Simulation summary

Be$_4$Al$_4$C$_5$ (P$\bar{3}$m1, trigonal) by DFT-r2SCAN -> net spin moment 0.00 μB per atom
Na$_2$O$_2$ (P$\bar{6}$2m, hexagonal) by r2SCAN+rVV10 -> net spin moment 0.00 μB per atom
CoMn2Te4 (Fd-3m) by DFT-r2SCAN -> net spin moment 0.74 μB per atom
ZrTi$_2$Sb (Cmcm, orthorhombic) by DFT-r2SCAN -> net spin moment 0.00 μB per atom
CuMnVO$_4$ (Cmcm, orthorhombic) by DFT-r2SCAN -> net spin moment 0.00 μB per atom
CdInGaGeN4 (P21) by DFT-r2SCAN -> net spin moment 0.00 μB per atom
Nb$_3$SnC (Cmcm, orthorhombic) by DFT-r2SCAN -> net spin moment 0.00 μB per atom
cubic FeGe by DFT-r2SCAN -> net spin moment 0.00 μB per atom [measured: saturation moment per atom 0.5 μB (cubic B20)]